DFT results

r2SCAN+rVV10 run on triclinic C14H20CoN18S2 (space group P-1, #2) finished: first-order pressure coefficient of the electronic gap = -12.5 meV/GPa, computed volumetric deformation potential of the energy gap = 0.15 eV, computed logarithmic volume derivative of the minimum direct bandgap = 0.08 eV, d ln μ/d ln V of the magnetic moment μ = -0.01, bulk modulus of elasticity = 11.8 GPa
r2SCAN run on monoclinic PbTaF7 (space group P21/m, #11) finished: first-order pressure coefficient of the electronic gap = -57.8 meV/GPa, computed volumetric deformation potential of the energy gap = 3.16 eV, computed logarithmic volume derivative of the minimum direct bandgap = 3.19 eV, bulk modulus of elasticity = 54.7 GPa
r2SCAN+U run on Mg2MnTaO6 (space group P1) finished: first-order pressure coefficient of the electronic gap = -15.0 meV/GPa, computed volumetric deformation potential of the energy gap = 2.51 eV, computed logarithmic volume derivative of the minimum direct bandgap = 2.42 eV, d ln μ/d ln V of the magnetic moment μ = 0.20, bulk modulus of elasticity = 168 GPa
r2SCAN run on hexagonal Ho3CuGeS7 (space group P63, #173) (remark: 4f levels left out) finished: first-order pressure coefficient of the electronic gap = 30.2 meV/GPa, computed volumetric deformation potential of the energy gap = -1.93 eV, computed logarithmic volume derivative of the minimum direct bandgap = -1.95 eV, bulk modulus of elasticity = 63.9 GPa
r2SCAN run on monoclinic BaLaInO4 (space group P21/c, #14) finished: first-order pressure coefficient of the electronic gap = 52.1 meV/GPa, computed volumetric deformation potential of the energy gap = -5.68 eV, bulk modulus of elasticity = 109 GPa
r2SCAN run on cubic Bi13O20 (space group I23, #197) finished: first-order pressure coefficient of the electronic gap = -14.9 meV/GPa, computed volumetric deformation potential of the energy gap = 0.86 eV, computed logarithmic volume derivative of the minimum direct bandgap = 4.68 eV, bulk modulus of elasticity = 57.8 GPa
r2SCAN+rVV10 run on Y2CBr2 (space group R-3m) finished: first-order pressure coefficient of the electronic gap = -23.6 meV/GPa, computed volumetric deformation potential of the energy gap = 0.80 eV, computed logarithmic volume derivative of the minimum direct bandgap = 0.86 eV, bulk modulus of elasticity = 33.7 GPa
r2SCAN run on Ba2LaVO6 (space group Fm-3m) finished: first-order pressure coefficient of the electronic gap = 16.8 meV/GPa, computed volumetric deformation potential of the energy gap = -2.32 eV, computed logarithmic volume derivative of the minimum direct bandgap = -2.37 eV, bulk modulus of elasticity = 138 GPa
r2SCAN+rVV10 run on rhombohedral CaBi2Se4 (space group R-3m, #166) finished: first-order pressure coefficient of the electronic gap = -122 meV/GPa, computed volumetric deformation potential of the energy gap = 4.10 eV, computed logarithmic volume derivative of the minimum direct bandgap = 4.10 eV, bulk modulus of elasticity = 33.7 GPa
r2SCAN run on tetragonal Zr2NiRuBi2 (space group I-42d, #122) finished: first-order pressure coefficient of the electronic gap = -1.4 meV/GPa, computed volumetric deformation potential of the energy gap = 0.18 eV, computed logarithmic volume derivative of the minimum direct bandgap = 0.19 eV, bulk modulus of elasticity = 127 GPa
r2SCAN+rVV10 run on CdI2-type ZrSe2 finished: first-order pressure coefficient of the electronic gap = -183 meV/GPa, computed volumetric deformation potential of the energy gap = 5.28 eV, computed logarithmic volume derivative of the minimum direct bandgap = 3.68 eV, bulk modulus of elasticity = 28.9 GPa
r2SCAN+U run on BaSrBiFeO6 (space group F-43m) finished: first-order pressure coefficient of the electronic gap = 25.8 meV/GPa, computed volumetric deformation potential of the energy gap = -3.74 eV, computed logarithmic volume derivative of the minimum direct bandgap = -3.74 eV, d ln μ/d ln V of the magnetic moment μ = 0.02, bulk modulus of elasticity = 145 GPa
r2SCAN+U run on rhombohedral AgV(SO4)2 (space group R-3, #148) finished: first-order pressure coefficient of the electronic gap = 5.6 meV/GPa, computed volumetric deformation potential of the energy gap = -0.22 eV, computed logarithmic volume derivative of the minimum direct bandgap = -0.17 eV, d ln μ/d ln V of the magnetic moment μ = 0.01, bulk modulus of elasticity = 38.6 GPa
r2SCAN+rVV10 run on hexagonal CaAgSb (space group P63mc, #186) finished: first-order pressure coefficient of the electronic gap = -28.1 meV/GPa, computed volumetric deformation potential of the energy gap = 1.58 eV, computed logarithmic volume derivative of the minimum direct bandgap = 0.15 eV, bulk modulus of elasticity = 56.2 GPa
r2SCAN run on trigonal Na2BaMg(PO4)2 (space group P-3, #147) finished: first-order pressure coefficient of the electronic gap = 87.6 meV/GPa, computed volumetric deformation potential of the energy gap = -7.58 eV, computed logarithmic volume derivative of the minimum direct bandgap = -7.90 eV, bulk modulus of elasticity = 86.6 GPa
r2SCAN+rVV10 run on cubic Sm3Au3Sb4 (space group I-43d, #220) (remark: 4f levels left out) finished: first-order pressure coefficient of the electronic gap = -1.3 meV/GPa, computed volumetric deformation potential of the energy gap = 0.11 eV, computed logarithmic volume derivative of the minimum direct bandgap = -1.42 eV, bulk modulus of elasticity = 89.5 GPa
r2SCAN+rVV10 run on monoclinic Pr2Br5 (space group P21/m, #11) (remark: 4f levels left out; 4f moments left out) finished: first-order pressure coefficient of the electronic gap = -38.9 meV/GPa, computed volumetric deformation potential of the energy gap = 1.08 eV, computed logarithmic volume derivative of the minimum direct bandgap = 0.20 eV, d ln μ/d ln V of the magnetic moment μ = 0.11, bulk modulus of elasticity = 27.8 GPa
r2SCAN run on monoclinic Na2CuF4 (space group P21/c, #14) finished: first-order pressure coefficient of the electronic gap = -44.5 meV/GPa, computed volumetric deformation potential of the energy gap = 2.34 eV, computed logarithmic volume derivative of the minimum direct bandgap = 2.34 eV, d ln μ/d ln V of the magnetic moment μ = 0.07, bulk modulus of elasticity = 52.7 GPa; vs observed: bulk modulus = 46.1 GPa (neutron powder diffraction to 5 GPa)
r2SCAN+U+rVV10 run on hexagonal Tl3W2Cl9 (space group P63/mmc, #194) finished: first-order pressure coefficient of the electronic gap = -83.0 meV/GPa, computed volumetric deformation potential of the energy gap = 1.85 eV, computed logarithmic volume derivative of the minimum direct bandgap = -0.12 eV, d ln μ/d ln V of the magnetic moment μ = 0.25, bulk modulus of elasticity = 22.3 GPa
r2SCAN+rVV10 run on triclinic BiXeF9 (space group P-1, #2) finished: first-order pressure coefficient of the electronic gap = -56.4 meV/GPa, computed volumetric deformation potential of the energy gap = 1.02 eV, computed logarithmic volume derivative of the minimum direct bandgap = 1.09 eV, bulk modulus of elasticity = 18.2 GPa
r2SCAN+U run on Mn2P4O13 (space group P21/c) finished: first-order pressure coefficient of the electronic gap = -11.8 meV/GPa, computed volumetric deformation potential of the energy gap = 0.59 eV, computed logarithmic volume derivative of the minimum direct bandgap = 0.52 eV, d ln μ/d ln V of the magnetic moment μ = 0.09, bulk modulus of elasticity = 49.7 GPa
r2SCAN+rVV10 run on monoclinic TlBiO2 (space group C2/c, #15) finished: first-order pressure coefficient of the electronic gap = -231 meV/GPa, computed volumetric deformation potential of the energy gap = 4.81 eV, computed logarithmic volume derivative of the minimum direct bandgap = 5.08 eV, bulk modulus of elasticity = 20.8 GPa
r2SCAN+rVV10 run on monoclinic (NH4)2Cu3(PO3F)4 (space group P21/c, #14) finished: first-order pressure coefficient of the electronic gap = 4.2 meV/GPa, computed volumetric deformation potential of the energy gap = -0.16 eV, computed logarithmic volume derivative of the minimum direct bandgap = -0.20 eV, d ln μ/d ln V of the magnetic moment μ = 0.00, bulk modulus of elasticity = 38.7 GPa
r2SCAN run on triclinic Cu2RhTeO6 (space group P-1, #2) finished: first-order pressure coefficient of the electronic gap = -0.4 meV/GPa, computed volumetric deformation potential of the energy gap = 0.05 eV, computed logarithmic volume derivative of the minimum direct bandgap = 0.33 eV, d ln μ/d ln V of the magnetic moment μ = -0.05, bulk modulus of elasticity = 109 GPa
r2SCAN+rVV10 run on monoclinic C7H8KNO3 (space group P21/c, #14) finished: first-order pressure coefficient of the electronic gap = -67.8 meV/GPa, computed volumetric deformation potential of the energy gap = 1.11 eV, computed logarithmic volume derivative of the minimum direct bandgap = 1.59 eV, bulk modulus of elasticity = 16.4 GPa
r2SCAN+rVV10 run on triclinic C14H26CoO6 (space group P-1, #2) finished: first-order pressure coefficient of the electronic gap = 0.1 meV/GPa, computed volumetric deformation potential of the energy gap = 0.00 eV, computed logarithmic volume derivative of the minimum direct bandgap = -0.08 eV, d ln μ/d ln V of the magnetic moment μ = 0.00, bulk modulus of elasticity = 12.6 GPa
r2SCAN+U run on Mg14NiMnO16 (space group Pmmm) finished: first-order pressure coefficient of the electronic gap = -7.7 meV/GPa, computed volumetric deformation potential of the energy gap = 1.30 eV, d ln μ/d ln V of the magnetic moment μ = 0.09, bulk modulus of elasticity = 169 GPa
r2SCAN run on monoclinic Cs2CdV2O6Cl2 (space group Cm, #8) finished: first-order pressure coefficient of the electronic gap = 18.3 meV/GPa, computed volumetric deformation potential of the energy gap = -0.41 eV, computed logarithmic volume derivative of the minimum direct bandgap = -0.19 eV, bulk modulus of elasticity = 22.6 GPa
r2SCAN+rVV10 run on monoclinic K2AuAsS4 (space group P21/m, #11) finished: first-order pressure coefficient of the electronic gap = -116 meV/GPa, computed volumetric deformation potential of the energy gap = 2.37 eV, computed logarithmic volume derivative of the minimum direct bandgap = 2.37 eV, bulk modulus of elasticity = 20.4 GPa
r2SCAN run on thortveitite-type In2Si2O7 finished: first-order pressure coefficient of the electronic gap = 46.7 meV/GPa, computed volumetric deformation potential of the energy gap = -7.86 eV, computed logarithmic volume derivative of the minimum direct bandgap = -7.86 eV, bulk modulus of elasticity = 168 GPa
r2SCAN run on LiB6C (space group Amm2) finished: first-order pressure coefficient of the electronic gap = -7.3 meV/GPa, computed volumetric deformation potential of the energy gap = 1.44 eV, computed logarithmic volume derivative of the minimum direct bandgap = 1.09 eV, bulk modulus of elasticity = 198 GPa
r2SCAN+rVV10 run on monoclinic Co(SCN)2 (space group C2/m, #12) finished: first-order pressure coefficient of the electronic gap = -0.5 meV/GPa, computed volumetric deformation potential of the energy gap = 0.01 eV, computed logarithmic volume derivative of the minimum direct bandgap = 0.01 eV, d ln μ/d ln V of the magnetic moment μ = 0.12, bulk modulus of elasticity = 24.5 GPa